Simulation summary

Crystal; Space group; Case; measured; Functional; Remark; Result
SnTe3O8; Ia-3, #206; Fe replacing Sn (FeSn), defect formation energy minimized over growth conditions; -; r2SCAN with HSE06 band edges; further charges may be stable; defect formation energy at mid-gap 0.31 eV
Y3Ru2; P6_3/m, #176; -; -; r²SCAN; -; "electric field gradient V_zz at Y -5.31 ×10²¹ V/m²; EFG asymmetry (Y) 0.06"
Bi2SbTe3; P-3m1, #164; -; -; r2SCAN+rVV10; -; volume per atom 34.0 Å³/atom
oP10-chromium tetraboride; -; -; CrB4 (Immm): volume 7.45 Å³/atom (diffraction); MACE-MPA-0 (machine-learned potential); -; volume per atom 7.5 Å³/atom